Simulation summary

Within HSE06, AgInSeS in Pm is found to have a formation energy of -0.47 eV per atom.
lawsonite (CaAl2Si2O7(OH)2·H2O) in Cmcm was studied in vdW-DF2, where its average volume per atom equals 9.4 Å³/atom. Experimentally, CaAl2Si2O7(OH)2·H2O (Cmcm) has a volume of 8.89 Å³/atom (296 K, diffraction).
Within r²SCAN, Nd2O2S in P-3m1 (T/K = 300) is found to have a median mean free path of heat carriers of 74 nm, a median group velocity of heat-carrying phonons of 2.7 km/s and a median heat-carrier lifetime of 25 ps.
PbZr3O4F6 in Fm-3m (T/K = 300) was studied in r²SCAN, where its phonon thermal conductivity (κ_ph) equals 2.7 W/(m·K), its κ_L (isotopically pure) equals 2.7 W/(m·K), its lattice thermal conductivity at a grain size of 100 nm equals 2.4 W/(m·K), its thermal diffusivity due to phonons equals 0.94 mm²/s, its isochoric heat capacity Cv equals 2.86 MJ/(m³ K) and its heat-capacity-weighted relative anharmonic linewidth (% of phonon frequency) equals 2.3.